Simulation summary

fredrikssonite (Mg2MnO2(BO3)) by r2SCAN+U → B–O nearest-neighbor distance 1.38 Å, Mn–O nearest-neighbor distance 1.92 Å, Mg–O nearest-neighbor distance 2.00 Å
TiSi4C5 [I-4m2] by PBEsol → Hill-averaged shear modulus GH 103.7 GPa, VRH-averaged elastic modulus E 266.7 GPa, single-crystal elastic constant C11 445.3 GPa, single-crystal elastic constant C12 38.50 GPa, single-crystal elastic constant C13 138.5 GPa
La8GaAl7O24 [Pm-3m] by HSE06 → calculated band gap 4.84 eV
WO3 [P4/nmm] by r2SCAN → net magnetization 0.00 μ_B/atom
Zn4V2O9 (zinc vanadium oxide) [No. 4] by r2SCAN+U → mass density 4.67 g/cm3, energy relative to the most stable decomposition products 8 meV per atom
SrSb2Te4 [No. 63] by r2SCAN+rVV10 → me* 0.17 m0
β-PbO2 [P42/mnm] by r2SCAN → V/N 14.2 Å³ per atom [expt.: volume 13.88 Å³/atom (diffraction)]
Pnma MoO3(100)/Pm-3m ScF3(110) stack by r2SCAN+rVV10 → interfacial work of separation 0.390 J/m^2, closest atomic contact across the interface 2.48 Å, interface dipole potential step ΔV -1.61 eV
Ca3Ru [Cmcm] by r2SCAN+rVV10 → unscreened intraband plasma energy 3.17 eV, minimum unscreened ħω_p over polarizations 2.60 eV, lowest plasmon energy 9.55 eV, plasmonic FOM (−Re ε/Im ε) at 633 nm 0.43, opaque-surface solar absorptance α_sol 42 %, T_vis of a 10 nm film 34 %
CeGdSi2Br2 [No. 156] by r2SCAN+rVV10 → formation enthalpy -1.38 eV atom⁻¹
SrLi2GeS2Se2 [No. 5], -1% (001) biaxial strain by r2SCAN (remark: without LO-TO splitting) → highest optical phonon frequency at Γ 396 1/cm
SrSe2 [C2/c] by r2SCAN → lowest Γ-point phonon frequency excluding acoustic modes (imaginary reported as negative) 56.75 1/cm, average lattice thermal conductivity at room temperature 1.713 W/m·K, average κL at room temperature (isotopically pure) 1.726 W/m·K
intermetallic Ti4NbCo5 [No. 123] by r2SCAN, for the best-conducting or the mean polarisation (remark: above a zero of ε1 at 1.09 eV that is too damped to count) → lowest plasmon resonance energy (max-conductivity or avg. polarization) 15.99 eV
AgAlSeS [No. 9], F atom occupying a Se lattice site (F_{Se}), at the defect's most favorable μ limit by r2SCAN with HSE06 band edges → defect formation energy at the valence band maximum (q = +1) 0.34 eV, defect formation energy at the valence band maximum (q = -1) 4.21 eV
CaPd2SnSi (calcium palladium tin silicide) [No. 107] by optB88-vdW (remark: doubtful: it includes the strain energy of another functional's geometry) → formation enthalpy -0.58 eV atom⁻¹
Ba2Pt6SiB [R-3m] by r2SCAN → average Ba Bader charge 1.33 e, average Pt Bader charge -0.63 e, average Si Bader charge 0.97 e, average B Bader charge 0.12 e
intermetallic ZrAg5 [No. 123] by r2SCAN → V/N 18.1 Å³ per atom
intermetallic Mg5Pd6Al [No. 71] by r2SCAN → unscreened intraband plasma energy 7.08 eV, minimum unscreened ħω_p over polarizations 6.84 eV, lowest plasmon energy 15.06 eV, plasmonic FOM (−Re ε/Im ε) at 633 nm 1.4, opaque-surface solar absorptance α_sol 24 %, T_vis of a 10 nm film 48 %
RbK2VO4 (rubidium potassium vanadium oxide) [No. 121] by r2SCAN → energy above the convex hull 38 meV per atom, E_coh 4.64 eV atom⁻¹, mass density 3.02 g/cm3
La3Pd7Ge4 (lanthanum palladium germanide) [No. 12] by r2SCAN → n(La 5d) per atom summed over filled states 2.1, barycentre of the filled part of the La 5d band referenced to the Fermi energy -2.72 eV, n(La 4f) per atom summed over filled states 0.2, barycentre of the filled part of the La 4f band referenced to the Fermi energy -2.15 eV, n(Pd 4d) per atom summed over filled states 9.2, barycentre of the filled part of the Pd 4d band referenced to the Fermi energy -3.26 eV
intermetallic V2RhPd2 [No. 139], (101) face, slab thickness = 8.0 Å by r2SCAN (remark: doubtful) → mean nearest-neighbour distance 2.569 Å, height difference between the highest and lowest nuclei in the film 7.279 Å, shortest interatomic distance 2.486 Å
bixbyite In2O3, W–C complex (W_{In}–C_{O}) by HSE06 (remark: C_O–W_In(+7) has rearranged away from the named sites; the host may rearrange around C_O–W_In(+7); C_O–W_In(+7) may not be converged; the host may rearrange around C_O(+4); a level of C_O–W_In may be missing) → pair binding energy ((C_{O}-W_{In})[7+] formed from C_{O}[4+] + W_{In}[3+], energy cost of separating the pair) -3.86 eV
LiRhAl2 [Fm-3m] by r2SCAN → bulk modulus K 130 GPa
intermetallic Hf4PtPd [No. 123] by r2SCAN → lattice parameter a 3.285 Å, c-axis lattice parameter 10.71 Å, mass density 14.58 g/cm3, mean nearest-neighbour distance 2.872 Å